Within r²SCAN, Ti₂VC₂N (space group I4mm) is found to have a frequency of the lowest Γ-point optical mode (negative values denote imaginary frequencies) of 236.4 1/cm.
Within r2SCAN+rVV10, RhPt (space group P4/mmm) is found to have an electronic DOS in a window of about ±0.4 eV centered on the Fermi energy of 1.521 states/eV per atom and an enthalpy of mixing ΔH_mix with respect to pure Fm3̄m platinum and Fm3̄m rhodium of -19.16 meV atom⁻¹.
Within r²SCAN, ThZnAs₂ (space group I4/mcm) is found to have an enthalpy of formation of -0.89 eV per atom.
Within r²SCAN, MgCuAs (space group F4̄3m) is found to have a V/N of 16.9 Å3/atom. In the lab, MgCuAs (P4/nmm) shows a volume of 16.31 Å³/atom (diffraction).